{"compound": "Cs1 O8 P2 Ta1", "space_group": "C2/m", "method": "r2SCAN+rVV10", "density [g/cc]": 4.27, "energy above the lowest-energy combination of other phases [meV atom⁻¹]": -22, "cohesive energy of the solid [eV atom⁻¹]": 5.96}
{"compound": "MnO2", "space_group": "Pbca", "method": "DFT (r2SCAN)", "largest site-resolved magnetic moment [μ_B]": 2.38, "spontaneous magnetization [T]": 0.00, "FM stabilisation energy against the most favourable competing order [meV per magnetic atom]": -50, "measured": "MnO2 (P42/mnm): ordered moment 2.34 μB (for Mn)"}
{"compound": "Y2MgGe2", "space_group": "P4/mbm", "system": "(110) surface, ending in half a plane of Mg over Y", "method": "DFT (r2SCAN)", "surface energy [J m⁻²]": 1.4}
{"compound": "Ga1 In1 Sc1 Y1", "space_group": "P4mm", "method": "DFT (PBEsol)", "lowest q = 0 optical phonon frequency ν_opt (minus sign if imaginary) [cm⁻¹]": 104.8, "phonon-limited basal-plane resistivity at 300 K [μΩ-cm]": 34.76, "phonon-limited electrical resistivity ρ_c at 300 K [μΩ-cm]": 38.57, "e-ph coupling constant": 0.307, "electron mean free path λ (300 K) [nm]": 6.460}
{"compound": "Ti2CuAl9", "space_group": "P-3m1", "method": "DFT (PBEsol)", "remark": "without LO-TO splitting", "highest Γ-point phonon frequency [cm⁻¹]": 375}
{"compound": "P5 Y1", "space_group": "P21/m", "system": "+1.6% uniaxial deformation along [010]", "method": "DFT (r2SCAN)", "lowest q = 0 optical phonon frequency ν_opt (minus sign if imaginary) [cm⁻¹]": 102.8}
{"compound": "Sc5MgAs6", "space_group": "C2/m", "method": "DFT (r2SCAN)", "imaginary part of the interband dielectric function at 0.5 eV": 4.4, "imaginary part of the interband dielectric function at 0.75 eV": 22, "imaginary part of the interband dielectric function at 1 eV": 7.6, "imaginary part of the interband dielectric function at 1.25 eV": 10, "imaginary part of the interband dielectric function at 1.5 eV": 15, "imaginary part of the interband dielectric function at 2 eV": 11}
{"compound": "K1 Pb1 S2 Tl1", "space_group": "C2/m", "method": "hybrid DFT (HSE06)", "calculated electronic band gap [eV]": 1.6}
{"compound": "O3 Sr1 V1", "space_group": "P21/m", "system": "at 300 kelvin", "method": "r2SCAN+U", "a-axis phonon thermal conductivity κ_ph [W m-1 K-1]": 4.2, "phonon thermal conductivity along b [W m-1 K-1]": 6.5, "lattice thermal conductivity κ_l in the c direction [W m-1 K-1]": 3.2}
{"compound": "ordered Ba0.5Ca0.5S", "space_group": "P4/nmm", "method": "r2SCAN+rVV10 shifted to the HSE06 gap", "RI (long-wavelength limit)": 2.13, "electronic contribution to the dielectric constant": 4.52, "refractive index at 589 nm": 2.22, "long-wavelength Δn": 0.009, "Δn(589 nm)": 0.013, "Abbe value": 16}
{"compound": "Ti4MoSe4", "space_group": "I4/m", "method": "DFT (r2SCAN)", "remark": "metallic, and in good metals electrons carry most of the heat", "bulk-to-shear modulus ratio": 1.65, "longitudinal sound velocity v_L [km s⁻¹]": 5.26, "sound velocity v_T (shear mode) [km s⁻¹]": 3.05, "Debye velocity [km s⁻¹]": 3.38, "Debye temperature [K]": 384, "minimum lattice thermal conductivity κ_min [W m-1 K-1]": 0.92}
{"compound": "Se1 Tl1", "space_group": "I4/mmm", "method": "r2SCAN, from the Fermi surface", "average plasma frequency [eV]": 6.12}